Sr2Sc2O5 [C2/m], on the lattice of Ba2Sc2O5 by r2SCAN -> calculated band gap 3.86 eV
CaIn2O4 [Fd-3m, #227] by r2SCAN -> calculated band gap 2.64 eV; vs experiment: CaIn2O4 (orthorhombic, Pnma): band gap = 3.88 eV (powder, diffuse reflectance)